Computed values

At the r2SCAN, from the optical spectrum level, BaPdAl2 intermetallic (Cmcm) shows an intraband plasma energy ħω_p of 3.88 eV.
At the r2SCAN+rVV10 level, BaFeO2(OH) (Ima2) shows a maximum local moment m_max of 3.67 μB, a saturation magnetization of 0.00 T and a magnetic energy difference ΔE = E_other − EFM (lowest-energy other order) of -321 meV per magnetic atom.
At the GGA-PBEsol level, OsAsS (P21/c) (on the lattice of FeAsS) shows an average nearest-neighbor distance of 2.214 angstrom and an average distance from the Os site to its 7 nearest neighbors of 2.345 angstrom.
At the GGA-PBE level, LuB3O6 (Ibam) shows an average volume per atom of 9.8 Å^3/atom.
At the r²SCAN level, EuAlB2O6 (R-3) shows a magnetic moment of 0.60 μB/atom.
At the DFT-LDA level, ordered Mg0.75Zn0.25S (P-43m) (remark: doubtful: it includes the strain energy of another functional's geometry) shows a mixing enthalpy with respect to F-43m ZnS and F-43m MgS of 12.38 meV/atom.
According to GGA-PBEsol, ZnO (F-43m) has a bulk modulus of 145 GPa. When ZnO (wurtzite (B4), P63mc) is measured, the bulk modulus is 144 GPa (ultrasonic pulse technique).
At the r²SCAN level, OsPS (P21/c) shows an ε(0) of 21.0.
According to r²SCAN, YPO4 (F-43m) has an E_f of -3.04 eV per atom.
According to HSE, MnGeF6 (R-3) has a theoretical lowest direct bandgap of 5.25 eV.
At the GGA-PBE level, diamond-cubic Ge (Fd-3m) (at a pressure of 6 GPa) shows an average volume per atom of 22.1 Å^3/atom. As measured, Ge (Fd-3m) at ambient pressure has a volume of 22.64 Å³/atom (298 K, diffraction).
At the r2SCAN+rVV10 level, K2CaBeF6 (Fm-3m) shows a mass density of 3.17 g/cc, a formation energy ΔEcp relative to the most competing phases of 143 meV/atom and an E_coh of 4.82 eV per atom.
According to PET-OMAD-S (machine-learned potential), low cristobalite (SiO2) has a wavenumber of the lowest-lying optical phonon at the Brillouin zone centre (negative if imaginary) of 38.67 cm-1.
According to r²SCAN, Na3Sc2B3O9 (R-3c) has a magnetic moment of 0.00 μB/atom.
At the r2SCAN+rVV10 level, Gd2PBr2 (P-3m1) shows a theoretical band gap of 0.00 eV.
According to r²SCAN, lanthanum zinc antimonide (LaZnSb) (P4/nmm) has an average volume per atom of 26.2 Å^3/atom.
According to PET-OMAD-S (machine-learned potential), BaSn intermetallic (Cmcm) has an average volume per atom of 38.2 Å^3/atom. Experiment gives it a volume of 38.53 Å³/atom (diffraction).
According to GW (G0W0 from PBE), HAlO2 (Cmc21) (+1.6% biaxial strain in the (010) plane) has a theoretical band gap of 8.00 eV.
At the PET-OMAD-S (machine-learned potential) level, ferroelectric NbLiO3 shows a polycrystalline shear modulus in the Voigt-Reuss-Hill approximation of 68.30 GPa, a VRH-averaged elastic modulus E of 169.8 GPa, an elastic stiffness c11 of 199.9 GPa, an elastic stiffness c12 of 48.20 GPa, an elastic stiffness c13 of 68.80 GPa and an elastic stiffness c33 of 224.9 GPa. In experiments on it, the shear modulus is 68 GPa, the Young's modulus is 170 GPa, the C11 is 203 GPa (single crystal, constant field), the C12 is 55 GPa (single crystal, 298 K), the C13 is 72 GPa and the C33 is 245 GPa (single crystal).
At the r²SCAN level, Na4GeO3 (Cc) shows a mass density of 2.93 g/cc, a formation energy ΔEcp relative to the most competing phases of 10 meV/atom and an E_coh of 3.67 eV per atom.
At the r²SCAN level, AgGeBr3 (R3c) shows a high-frequency relative permittivity of 5.48.
According to r2SCAN+U, Rb2CuCrCl6 (P-3m1) has a theoretical lowest direct bandgap of 0.64 eV.
At the rev-vdW-DF2 level, a sheet of 3R-NbSe2 (R3m) (1 layer) shows a cleaving energy of 0.41 J/m2.
At the r²SCAN level, copper manganese oxide (Cu2MnO3) (Ama2) shows a mass density of 5.72 g/cc and an E_coh of 4.38 eV per atom.
According to r²SCAN, Mn3Rh4Al intermetallic (P4/mmm) has a mass density of 9.09 g/cc, a formation energy ΔEcp relative to the most competing phases of 3 meV/atom, an E_coh of 5.01 eV per atom and a D(EF) of 0.66 per eV per atom.
According to r²SCAN, palladium titanium fluoride (PdTiF6) (Fm-3m) has a mass density of 3.42 g/cc and an E_coh of 4.57 eV per atom.
At the r2SCAN+rVV10 level, Al2TeO6 (P-31m) shows a theoretical Kane energy at the minimum direct band gap of 1.13 eV.
According to r2SCAN fit to orders, Monte Carlo, Sr2GeTcO6 (P2/c) (transition: Néel) has an antiferromagnetic ordering temperature T_N by total-energy mapping of 656 K.
At the GGA-PBE level, an In substitutional on Al (In_Al) (next to 1 As and 3 P) in ordered AlP0.5As0.5 (R3m) (substituted fraction x = 1/14) (remark: doubtful: it includes the strain energy of another functional's geometry) shows a substitutional energy of 0.69 eV.
At the r²SCAN level, zinc titanium niobium oxide (ZnTi3Nb2O12) (Cmmm) shows an E_f of -2.95 eV per atom.
According to GGA-PBE, ZnSiN2 (R3m) (under biaxial strain of -3% in the (0001) plane) has a theoretical minimum direct band gap of 0.936 eV.
At the r2SCAN+rVV10 level, SrMnSb2 (Pnma) shows a mass density of 5.73 g/cc, a formation energy ΔEcp relative to the most competing phases of -47 meV/atom, an E_coh of 3.52 eV per atom and a D(EF) of 0.01 per eV per atom.